First-principles data

Compound & Space group & Case & Functional & Remark & Result & experiment \\
\hline
Ir$_{4}$NiSi$_{2}$ & R$\bar{3}$m, rhombohedral & +4.5% biaxial strain in the (0001) plane & hybrid DFT (HSE06) & without LO-TO splitting & top optical phonon 394 cm⁻¹ & - \\
MgInGaF$_{6}$ & P312, trigonal & n-type conduction & r²SCAN + SOC & - & highest power factor over relaxation time (300 K) 15 ×10¹⁰ W/(m K² s); highest power factor over relaxation time (600 K) 37 ×10¹⁰ W/(m K² s); highest power factor over relaxation time (900 K) 55 ×10¹⁰ W/(m K² s) & - \\
Mg2Rh5Ge & Pbam & - & DFT (r2SCAN) & - & width of hyperbolic range 0.00 eV; mean interband ε2 from 800 to 2500 nm 67 & - \\
Ruddlesden-Popper Rb$_{3}$Cd$_{2}$Cl$_{7}$ & - & holes & r²SCAN + SOC & - & Seebeck coefficient at 300 K (doping 1e+18 per cm³) 732 μV/K; Seebeck coefficient at 300 K (doping 1e+19 per cm³) 534 μV/K; Seebeck coefficient at 300 K (doping 1e+20 per cm³) 334 μV/K; Seebeck coefficient at 300 K (doping 1e+21 per cm³) 125 μV/K & - \\
spinel magnesium scandium selenide & - & - & r²SCAN+rVV10 & - & energy of formation -1.83 eV per atom & - \\
Ag$_{2}$CdSnTe$_{4}$ & I$\bar{4}$2m, tetragonal & -1% uniaxial strain along [001] & DFT (PBEsol) & - & reflectance at 589 nm 29.82 %; refractive index at 589 nm 3.184; extinction coefficient at 589 nm 0.800; refractive index at 193 nm 1.208; extinction coefficient at 193 nm 2.014 & - \\
Cs$_{2}$PuI$_{4}$Cl$_{2}$ & C2/m, monoclinic & - & r²SCAN+rVV10 & - & nearest neighbours (Pu–Cl) 2.58 Å; nearest neighbours (Pu–I) 3.00 Å; nearest neighbours (Cs–Cl) 3.52 Å & - \\
Sr$_{2}$CaPbSe$_{4}$ & P4/mmm, tetragonal & wavelength: 980, thickness: 1000, diameter: 20, bias: 1, gap: HSE06, bands: hse06 & AMSET (on HSE06's bands) & - & mobility of electrons in the photodiode 232.0 cm²/(V s); mobility of holes in the photodiode 169.4 cm²/(V s) & - \\
NiPt$_{2}$Ag (10$\bar{1}$1) surface & R$\bar{3}$m, rhombohedral & outermost layer a half layer of Ni, subsurface Pt & DFT (r2SCAN) & - & moment within spheres of topmost atoms (Ni) 1.02 μB & - \\
Ca$_{2}$AuTaO$_{6}$ (11$\bar{1}$) surface & P2$_{1}$/m, monoclinic & - & DFT (r2SCAN) & may be polar & surface energy 1.26 J/m² & - \\
LiAg$_{2}$PSe$_{4}$ & I$\bar{4}$, tetragonal & - & DFT (PBEsol) & - & mean electron mass 0.16 electron masses & - \\
InSiTe & R$\bar{3}$m, rhombohedral & hydrogen interstitial & r²SCAN+rVV10 with HSE06 band edges & - & transition level above valence band (+1/-1) 0.30 eV; transition level below conduction band (+1/-1) 0.60 eV & - \\
C11H8Fe2O8S3 & P-1 & - & r²SCAN+rVV10 & - & energy above hull 298 meV/atom; cohesive energy 5.00 eV/atom; density 1.97 g/cm³ & - \\
Cs$_{3}$LaAc$_{2}$S$_{6}$ & C2/m, monoclinic & - & r²SCAN + SOC & - & valence spin splitting 0.00 meV; valence spin splitting coefficient α 0.00 eV Å; conduction spin splitting 0.00 meV; conduction spin splitting coefficient α 0.00 eV Å & - \\
10H-silicon carbide & P3m1, trigonal & -1% uniaxial strain along [0001] & DFT (r2SCAN) & - & volume 10.2 Å³ per atom & unstrained SiC (P3m1): volume = 10.34 Å³/atom (diffraction) \\
K$_{2}$Ce(PO$_{4}$)$_{2}$ & I4$_{1}$/amd, tetragonal & - & DFT (r2SCAN) & - & volume 16.0 Å³ per atom & volume = 15.86 Å³/atom (diffraction) \\